PBEsol+DMFT at 600 K run on brownmillerite-type La₂Co₂O₅, double counting: following, kelvin: 600 finished: magnetic-ion contribution to the states at the poorer edge of the DMFT gap (0 if there is no gap or a wide band sets it) = 58 %
r2SCAN meta-GGA run on Mn₂CoGe (F4̄3m), uniaxially strained by +0.75% along [001] finished: minimum optical phonon frequency ω_min at the Γ point (imaginary modes negative) = 154.1 cm-1
GGA-PBEsol run on In₄Ga₂As₃Sb₃ (P3m1), uniaxially strained by -0.5% along [11̄00] finished: minimum optical phonon frequency ω_min at the Γ point (imaginary modes negative) = 23.63 cm-1
r2SCAN+rVV10 run on C₁₀H₁₂N₂O₃S (P1̄) finished: ΔHf = -0.2 eV/atom
r2SCAN+rVV10 run on amorphous Ge23Si10S67 (remark: a learned potential made the glass) finished: density (d) = 2.377 g/cm³, elastic modulus = 13.406 GPa, mean coordination number (MCN) = 2.660, average bond length d_avg = 2.204 Å, formation energy per atom (E_form) = -0.388 eV/atom
r2SCAN+U run on Li₂CePuCl₈ (P2/m) finished: cell volume per atom = 27 Å³ per atom
r2SCAN+rVV10 run on Cu₃Au(111) deposited on AlF₃(112̄0) finished: interfacial distance = 2.47 Å
r2SCAN meta-GGA run on MgGaF₅ (P2₁2₁2₁), T/K = 600 finished: Λ_median of heat-carrying phonons = 10 nm, median velocity of the phonons responsible for heat conduction = 2.9 km/s, median heat-carrier lifetime = 2.7 ps
r2SCAN meta-GGA run on Mg₁₂Ga₆Al (R3̄) finished: calculated electronic band gap = 0.0 eV
MACE-MPA-0 (machine-learned potential) run on CaSc₂Pt₃ (P4/mmm) finished: minimum optical phonon frequency ω_min at the Γ point (imaginary modes negative) = 51.69 cm-1
HSE06 hybrid DFT run on Ba₃P₆O₆N₈ (P3̄), N self-interstitial (remark: further charges may be stable) finished: E(-1/-3) - E_VBM = 2.21 eV, E_CBM - E(-1/-3) = 3.82 eV
r2SCAN + spin-orbit coupling run on Bi₂Te₃ (Fmm2) (remark: The undoped crystal's own electrons and holes change the coefficient by 10 μV/K or more up to 10¹⁹ per cm³ at 300 K, up to 10²⁰ at 600 K and up to 10²⁰ at 900 K, and the second set's often at heavier doping and lower temperature too. Those values, of which some even have their sign reversed, hang on the gap, and on giving electrons and holes the same relaxation time. r2SCAN usually makes a gap too narrow. HSE06 gives these bands a gap of 0.17 eV) finished: intrinsic σ/τ along c at room temperature = 0.23 ×10¹⁸ per Ω m s, intrinsic σ/τ along c at 600 K = 2.4 ×10¹⁸ per Ω m s, intrinsic σ/τ along c at 900 K = 6.1 ×10¹⁸ per Ω m s
HSE06 hybrid DFT run on VB (Pnma), in the unit cell of MnB finished: minimum optical phonon frequency ω_min at the Γ point (imaginary modes negative) = 245.9 cm-1
r2SCAN meta-GGA run on Li2UNp2S6 (C2/m) finished: energy above the convex hull = 52 meV atom⁻¹, cohesive energy (E_coh) = 5.06 eV/atom, theoretical density = 5.85 g/cm³, formation enthalpy with spin-orbit coupling = -1.839 eV/atom
r2SCAN meta-GGA run on Zr₃Ru₄P₄ (Immm) finished: volume-normalized absorption cross section of a small nanosphere in water (400–700 nm) = 11 μm²/μm³, volume-normalized absorption cross section of a small nanosphere in water (700–1350 nm) = 4.9 μm²/μm³
r2SCAN+rVV10 run on Ca2YbSbBr3 (P4/mmm) finished: energy above the convex hull = 20 meV atom⁻¹, cohesive energy (E_coh) = 3.89 eV/atom, theoretical density = 4.63 g/cm³, formation enthalpy with spin-orbit coupling = -1.881 eV/atom
r2SCAN+U run on CrSiO₃ (C2/c) finished: principal EFG component Vzz at the Si site = -2.97 ×10²¹ V/m², (Vxx − Vyy)/Vzz at the Si site = 0.36
GGA-PBEsol run on Na₂PdH₆ (Fm3̄m) finished: cell volume per atom = 11 Å³ per atom
r2SCAN+U run on KCaCeBr₆ (P3̄1c) finished: fully spin-polarised energy range at the top of the valence band = 1.44 eV, opposite-spin conduction band edge above the CBM = 0.85 eV
PBEsol+DMFT run on Y₇Ni₂TeSe (Imm2), uniaxially strained by -1% along [001] finished: long-time d-shell moment in the paramagnet (maximum over sites) = 0.032 μ_B, max. d-shell μ_inst = 1.035 μ_B, quasiparticle mass renormalization = 1.032
r2SCAN meta-GGA run on Sc₄GeAsS₂ (P2/m) finished: number of electrons in occupied 3d states per Sc atom = 1.8, centre of gravity of the occupied Sc 3d states with respect to the Fermi energy = -3.11 eV, number of electrons in occupied 4s states per Ge atom = 1.4, centre of gravity of the occupied Ge 4s states with respect to the Fermi energy = -8.71 eV, number of electrons in occupied 4p states per Ge atom = 3.4, centre of gravity of the occupied Ge 4p states with respect to the Fermi energy = -2.13 eV
HSE06 hybrid DFT run on CuInSnTeSe₃ (P1), +2.4% [010] uniaxial strain, lateral dimensions fixed finished: mean nearest-neighbour distance = 2.541 Å, distance from copper to the closest atom in its first coordination shell = 2.486 Å, longest Cu–neighbour distance in the first coordination sphere = 2.631 Å
PET-OMat-S (machine-learned potential) run on C15 TiCo₂ (Fd3̄m) finished: cell volume per atom = 12 Å³ per atom; vs experimental value: volume = 12.55 Å³/atom (diffraction)
HSE06 hybrid DFT run on Ba₂GeO₄ (Pnma) finished: calculated electronic band gap = 4.5 eV